Within r2SCAN, TaVB4 in No. 191 is found to have a lowest zone-center optical phonon frequency (negative if imaginary) of 170.9 1/cm, a mean linear expansion coefficient α at 300 K of 5.875 ×10⁻⁶ K⁻¹, a basal-plane linear expansion coefficient α_⊥ at 300 K of 2.862 ×10⁻⁶ K⁻¹, an α_c at 300 K of 11.90 ×10⁻⁶ K⁻¹, a Grüneisen parameter at 300 K of 1.694 and a constant-pressure heat capacity (Cp) at 300 K of 96.72 J/(mol K).
As measured, NiP2 (C2/c) has a standard entropy of 73.3 J/(mol K) (298 K). As measured, NiP2 (cubic pyrite type, Pa-3) has a heat capacity of 66.96 J/(mol K) (ceramic, 303.64 K, calorimetry with 4He cooling). NiP2 in Pnnm was studied in PET-OMAD-S (machine-learned potential), where its lowest zone-center optical phonon frequency (negative if imaginary) equals 154.8 1/cm, its mean linear expansion coefficient α at 300 K equals 7.738 ×10⁻⁶ K⁻¹, its Grüneisen parameter at 300 K equals 1.230, its constant-pressure heat capacity (Cp) at 300 K equals 63.81 J/(mol K) and its entropy S at T = 298.15 K equals 61.98 J/(mol K).
Experimentally, MgSO4 (Cmcm) has a linear thermal expansion coefficient of 12.5 10⁻⁶/K (300 K, neutron powder diffraction). Experimentally, MgSO4 (orthorhombic) has a standard entropy of 91.6 J/(mol K) (298 K). Experimentally, MgSO4 (phase not stated) has a heat capacity of 23.06 cal/(mol K) (298 K). Within PET-OMAD-S (machine-learned potential), MgSO4 (anhydrous magnesium sulfate) in No. 31 is found to have a lowest zone-center optical phonon frequency (negative if imaginary) of 159.9 1/cm, a mean linear expansion coefficient α at 300 K of 11.77 ×10⁻⁶ K⁻¹, a Grüneisen parameter at 300 K of 1.083, a constant-pressure heat capacity (Cp) at 300 K of 98.28 J/(mol K) and an entropy S at T = 298.15 K of 92.34 J/(mol K).
Within r2SCAN, Ga3AlBP5 in Imm2 is found to have a lowest zone-center optical phonon frequency (negative if imaginary) of 79.31 1/cm, a mean linear expansion coefficient α at 300 K of 4.179 ×10⁻⁶ K⁻¹, a Grüneisen parameter at 300 K of 0.665, a constant-pressure heat capacity (Cp) at 300 K of 206.6 J/(mol K) and an entropy S at T = 298.15 K of 224.5 J/(mol K).